Q: What does PBE0 give for smithsonite (ZnCO3) (R-3c, no. 167)?
A: The theoretical electronic band gap is 6.57 eV.

Q: What does HSE06 give for Tl6Si2O7 (R-3)?
A: The theoretical electronic band gap is 2.83 eV.

Q: What does LDA give for GaYScN3 (P3m1, no. 156)?
A: The theoretical electronic band gap is 0.69 eV.

Q: What does GW (G₀W₀@PBE) give for Mg2CaAs2 (P-3m1, no. 164) (under biaxial strain of +0.75% in the (0001) plane)?
A: The theoretical electronic band gap is 1.93 eV.

Task: estimate the GGA-PBE result for GdPt2Pb (P63/mmc).
Answer: theoretical electronic band gap 0.00 eV

Task: estimate the HSE06+D3 result for SnAl2As2 (Pnma, no. 62).
Answer: theoretical electronic band gap 0.63 eV

Task: estimate the GGA-PBEsol result for KO3Br (R3m) (+3.6% biaxial strain in the (0001) plane).
Answer: theoretical electronic band gap 3.70 eV

Task: estimate the HSE06+D3(BJ) result for wurtzite AlN (at a pressure of 6 GPa).
Answer: theoretical electronic band gap 5.80 eV
Experiment gives AlN (wurtzite, P63mc) at ambient pressure a band gap of 6.2 eV (298 K).

Q: What does GW (G₀W₀@PBEsol) give for rock-salt CaO (Fm-3m)?
A: The theoretical electronic band gap is 6.01 eV.
Experiment gives it a band gap of 6.9 eV (direct, optical).

Task: estimate the r²SCAN result for Sn4AuCs5 (P21, no. 4).
Answer: theoretical electronic band gap 0.81 eV

Task: estimate the HSE06@PBE result for 3C-SiC (F-43m, no. 216) ([110] axis strained uniaxially by +2.4%).
Answer: theoretical electronic band gap 2.04 eV
When unstrained SiC (3C, F-43m) is measured, the band gap is 2.42 eV (indirect, cryogenic temperature).

Task: estimate the GGA-PBE result for BeLiF3 (Ibam, no. 72).
Answer: theoretical electronic band gap 7.55 eV

Q: What does HSE06 give for PNF2 (Cmc21, no. 36)?
A: The theoretical electronic band gap is 7.62 eV.

Q: What does DD-r2SCANH with spin-orbit coupling give for Li2RbAsS4 (I-42m, no. 121)?
A: The theoretical electronic band gap is 3.93 eV.

Q: What does r²SCAN give for LaNiH3 (Cmcm)?
A: The theoretical electronic band gap is 0.00 eV.

Q: What does HSE06 give for MoZnBa3O7 (Cmcm, no. 63)?
A: The theoretical electronic band gap is 3.19 eV.

Task: estimate the LAK result for K3NaMg4Sb4 (I4mm).
Answer: theoretical electronic band gap 1.81 eV

Task: estimate the GGA-PBEsol result for Zn4Cd3MgO8 (P3m1, no. 156) (under biaxial strain of -1% in the (0001) plane).
Answer: theoretical electronic band gap 0.30 eV

Q: What does GGA-PBEsol give for CuBaSF (P4/nmm, no. 129)?
A: The theoretical electronic band gap is 1.50 eV.
Experimentally, it has a band gap of 3.2 eV (optical measurement).

Q: What does SCAN give for SnO (Pmn21, no. 31) (under biaxial strain of -1.2% in the (010) plane)?
A: The theoretical electronic band gap is 1.70 eV.
When unstrained SnO (P4/nmm) is measured, the band gap is 0.7 eV (indirect, approximate).

Q: What does HSE06 give for ZnLiPS4 (I-4, no. 82)?
A: The theoretical electronic band gap is 3.80 eV.
Measurements on ZnLiPS4 (I-4) find a band gap of 3.38 eV (powder, optical gap).

Task: estimate the HSE06 result for HfSr2O4 (Pbam, no. 55).
Answer: theoretical electronic band gap 5.00 eV

Q: What does HSEsol give for Ag2TeS3 (Cc, no. 9)?
A: The theoretical electronic band gap is 2.15 eV.

Q: What does TPSS give for LaKS2 (R-3m, no. 166)?
A: The theoretical electronic band gap is 2.76 eV.
As measured, LaKS2 (R-3m) has a band gap of 3.82 eV (doped, band edge in photoluminescence excitation).